r2SCAN+rVV10 run on tetragonal La2PoTe3 (space group P-4m2, #115) finished: mass per unit volume = 7.37 g/cm3, energy relative to competing phases = -3 meV/atom, cohesive energy per atom = 4.63 eV/atom, electronic DOS g(E_F) = 0.19 per eV per atom
r2SCAN+rVV10 run on trigonal Fr3K(TeO3)2 (space group P-3m1, #164) finished: number of electrons in occupied 2p states per O atom = 5.1, VBM-referenced center of mass of the occupied O 2p partial DOS = -1.50 eV
GGA-PBEsol run on chalcopyrite CdGeAs2 (space group I-42d, #122), ε_biax = +1.5% in the (110) plane, all other strains zero finished: E_strained − E_unstrained = 4.670 meV/atom, average in-plane normal stress (+ tensile, − compressive) = 2.021 GPa
r2SCAN+rVV10 run on orthorhombic K2LiInAs2 (space group Cmce, #64) finished: E_above_hull = 0.0 meV/atom, cohesive energy per atom = 2.76 eV/atom, mass per unit volume = 3.68 g/cm3
r2SCAN+U+rVV10 run on LiTl2CrCl6 (space group P-3m1) finished: principal EFG component V_zz at the Cr site = -0.027 ×10²¹ V/m², chromium electric field gradient (EFG) asymmetry parameter = 0.16, Cr quadrupolar coupling constant C_Q (absolute value) = 0.097 MHz, highest Cr NQR frequency = 0.049 MHz, principal EFG component V_zz at the Cl site = 9.77 ×10²¹ V/m², chlorine electric field gradient (EFG) asymmetry parameter = 0.18
r2SCAN+U+rVV10 run on CuSb2F8 (space group C2/m) finished: Sb quadrupolar coupling constant C_Q (absolute value) = 359 MHz, highest Sb NQR frequency = 99.8 MHz
r²SCAN run on monoclinic LaMgSi (space group C2/m, #12) finished: Fermi-level density of states = 0.39 per eV per atom
r²SCAN run on Sr4Mg3Ag (space group P4/mmm) finished: elastic tensor component C11 = 33.7 GPa, elastic tensor component C12 = 16.6 GPa, elastic tensor component C13 = 18.3 GPa, elastic tensor component C33 = 29.4 GPa, elastic tensor component C44 = 15.9 GPa, elastic tensor component C66 = 17.4 GPa
r²SCAN run on Ca2InN (space group Cmcm), neutral N vacancy, N-rich finished: unrelaxed defect formation energy = 2.56 eV
r²SCAN run on Cu3NbSe2S2 (space group Cmm2) finished: single-axis rms displacement u_rms (Cu, 0 K) = 0.051 Å, single-axis rms displacement u_rms (Nb, 0 K) = 0.034 Å, single-axis rms displacement u_rms (Se, 0 K) = 0.043 Å, single-axis rms displacement u_rms (S, 0 K) = 0.050 Å
HSEsol run on Sm-211 (BaSm2CuO5) (remark: 4f moments left out) finished: spin contribution to the Cu magnetic moment = 0.70 μ_B
r2SCAN + spin-orbit coupling run on tetragonal Cu2InBS4 (space group I-4, #82) finished: S (undoped, 900 K) = -612 uV/K
MACE-MPA-0 (machine-learned potential) run on trigonal TiW2CuCo8 (space group P3m1, #156) (remark: without LO-TO splitting) finished: maximum zone-center phonon frequency (no LO-TO splitting) = 337 cm⁻¹
r²SCAN run on alpha-Li7VN4 finished: isotropic average of the static dielectric tensor = 10.6, mean energy ⟨ħω⟩ of the polar phonon modes = 75 meV, mean phonon energy = 57 meV
r2SCAN+U run on 1T-Li2MnO2 finished: mean phonon frequency ⟨ω⟩ for Li atoms = 480 cm⁻¹, mean phonon frequency ⟨ω⟩ for Mn atoms = 179 cm⁻¹, mean phonon frequency ⟨ω⟩ for O atoms = 370 cm⁻¹
r²SCAN run on trigonal LaRhIrO6 (space group P-31c, #163), for T = 300 K finished: upper cut-off frequency enclosing 50% of the integrated spectral thermal conductivity κ(ω) for 100 nm grains = 71 cm⁻¹, upper cut-off frequency enclosing 90% of the integrated spectral thermal conductivity κ(ω) for 100 nm grains = 213 cm⁻¹
DFT-LDA run on tetragonal LaBi3 (space group I4/mmm, #139), (100) slab, t_film = 4.7 Å finished: vacuum work function = 3.98 eV
r²SCAN run on La3CoAl3Si2 (space group P-62m) finished: magnetization M = 0.00 μB/atom
DFT-LDA run on orthorhombic CO2 (space group Cmce, #64) finished: volume = 11.4 Å³/atom; vs measured: CO2 (Pa-3): volume = 14.82 Å³/atom (150 K, diffraction)
MS2 run on D022 TaAl3 finished: unit cell dimension a = 3.828 Å, lattice parameter c = 8.501 Å; vs measured: a = 3.841, c = 8.54 Å (293 K, diffraction)
r2SCAN+rVV10 run on bilayer FeGa2S4 finished: normal stiffness per unit area = 46.8 GPa/nm, interlayer shear stiffness = 12.0 GPa/nm, z_min(upper-layer nuclei) − z_max(lower-layer nuclei) = 3.187 Å
r2SCAN with HSE06 band edges run on orthorhombic Ba2Nb2O7 (space group Cmc2_1, #36), potassium substituting for barium (KBa), on the 4a site, fractional coordinates 0, 0.05, 0 finished: number of unpaired electrons (q = +1) = 0.00, number of unpaired electrons (q = 0) = 1, number of unpaired electrons (q = -1) = 0.00
HSE run on trigonal SnSiSe3 (space group P-31m, #162) finished: theoretical bandgap = 0.00 eV
TASK run on monoclinic Sr2ZnPAs (space group P2_1/m, #11) finished: harmonic average of the effective mass of holes over crystal directions = 0.299 m₀